When BaSc2F8 (C2/m) is calculated with r2SCAN meta-GGA, the heat capacity at 50 K and constant volume is 34 J/(mol K), the heat capacity at 100 K and constant volume is 104 J/(mol K), the heat capacity at 200 K and constant volume is 196 J/(mol K), the heat capacity at 298 K and constant volume is 233 J/(mol K), the heat capacity at 600 K and constant volume is 263 J/(mol K) and the heat capacity at 1000 K and constant volume is 271 J/(mol K).
We ran r2SCAN meta-GGA on BrC2CsN2Ni (I4/mmm) and found that its heat capacity at 50 K and constant volume is 51.1 J/(mol K), its heat capacity at 100 K and constant volume is 84.0 J/(mol K), its heat capacity at 200 K and constant volume is 120.4 J/(mol K), its heat capacity at 298 K and constant volume is 137.2 J/(mol K), its heat capacity at 600 K and constant volume is 154.0 J/(mol K) and its heat capacity at 1000 K and constant volume is 163.1 J/(mol K).
When HfO6PdSr2 (P21/c) is calculated with r2SCAN meta-GGA, the heat capacity at 50 K and constant volume is 37 J/(mol K), the heat capacity at 100 K and constant volume is 97 J/(mol K), the heat capacity at 200 K and constant volume is 167 J/(mol K), the heat capacity at 298 K and constant volume is 200 J/(mol K), the heat capacity at 600 K and constant volume is 234 J/(mol K) and the heat capacity at 1000 K and constant volume is 244 J/(mol K).
When cubic AsB is calculated with r2SCAN meta-GGA, the heat capacity at 50 K and constant volume is 3.2 J/(mol K), the heat capacity at 100 K and constant volume is 12.6 J/(mol K), the heat capacity at 200 K and constant volume is 25.4 J/(mol K), the heat capacity at 298 K and constant volume is 34.0 J/(mol K), the heat capacity at 600 K and constant volume is 44.6 J/(mol K) and the heat capacity at 1000 K and constant volume is 47.8 J/(mol K). Measurements on it find a heat capacity of 34.98 J/(mol K) (300 K, handbook value).
We ran r2SCAN meta-GGA on CrO6Y2 (C2/c) and found that its heat capacity at 50 K and constant volume is 28.8 J/(mol K), its heat capacity at 100 K and constant volume is 77.4 J/(mol K), its heat capacity at 200 K and constant volume is 139.5 J/(mol K), its heat capacity at 298 K and constant volume is 170.1 J/(mol K), its heat capacity at 600 K and constant volume is 205.2 J/(mol K) and its heat capacity at 1000 K and constant volume is 216.9 J/(mol K).
We ran r2SCAN+U on F6NiRb2 (Fm-3m) and found that its heat capacity at 50 K and constant volume is 62.1 J/(mol K), its heat capacity at 100 K and constant volume is 107.1 J/(mol K), its heat capacity at 200 K and constant volume is 160.2 J/(mol K), its heat capacity at 298 K and constant volume is 187.2 J/(mol K), its heat capacity at 600 K and constant volume is 213.3 J/(mol K) and its heat capacity at 1000 K and constant volume is 220.5 J/(mol K).
We ran r2SCAN meta-GGA on Cu2MgSe2 (R-3m) and found that its heat capacity at 50 K and constant volume is 47.0 J/(mol K), its heat capacity at 100 K and constant volume is 88.0 J/(mol K), its heat capacity at 200 K and constant volume is 113.0 J/(mol K), its heat capacity at 298 K and constant volume is 119.0 J/(mol K), its heat capacity at 600 K and constant volume is 123.5 J/(mol K) and its heat capacity at 1000 K and constant volume is 124.0 J/(mol K).
We ran r2SCAN meta-GGA on Cs2Na2IrO4 (C2/m) and found that its heat capacity at 50 K and constant volume is 66.6 J/(mol K), its heat capacity at 100 K and constant volume is 121.5 J/(mol K), its heat capacity at 200 K and constant volume is 171.9 J/(mol K), its heat capacity at 298 K and constant volume is 194.4 J/(mol K), its heat capacity at 600 K and constant volume is 215.1 J/(mol K) and its heat capacity at 1000 K and constant volume is 221.4 J/(mol K).